Reported measurements

## MgCO3 (R-3c, hexagonal axes, 30 atoms per cell, diffraction)
Experimental results
unit-cell volume: 279.5 Å³, or 9.32 Å³ per atom

## IrSn (NiAs type, P63/mmc, Z = 2)
Experimental results
unit-cell volume: 76.68 Å³, or 19.17 Å³ per atom